With r2SCAN+rVV10, we obtain for Cs2SnOS2 (space group C2/m, #12) a volume of 33 Å³/atom.
With GGA-PBEsol, we obtain for RbGaPH (space group P3m1, #156) a volume of 21 Å³/atom.
Calculations on MgCd5ZnTe7 (space group R3m, #160) with PET-OMAD-S (machine-learned potential) yield a volume of 33 Å³/atom.
Calculations on Mn2CrTeS2 (space group Ibam, #72) with r²SCAN yield a volume of 23 Å³/atom.
Calculations on CuAu4Al2 (space group R-3m, #166) with r²SCAN yield a volume of 16 Å³/atom.
Calculations on Y6CP2S3 (space group C2/m, #12) with SG4 yield a volume of 20 Å³/atom.
With r2SCAN+U, we obtain for Mg5NiO6 (space group C2/m, #12) a volume of 9 Å³/atom.
With rigid-ion Morse (force field), we obtain for ZnAl2O4 spinel (space group Fd-3m) (-1% uniaxial strain along [110]) a volume of 9 Å³/atom. In the lab, unstrained ZnAl2O4 (Fd-3m) shows a volume of 9.44 Å³/atom (diffraction).